Calculated properties

Experimentally, TaB2 (P6/mmm) has a volume of 8.90 Å³/atom (diffraction) and a formation enthalpy of -209.2 kJ/mol, or -0.7227 eV/atom (hexagonal, 298 K). DFT (LDA) gives AlB2-type TaB2 (P6/mmm) (compare: mixture) a LDA equilibrium volume of 8.85 Å^3/atom and a LDA formation energy of -0.719 eV per atom.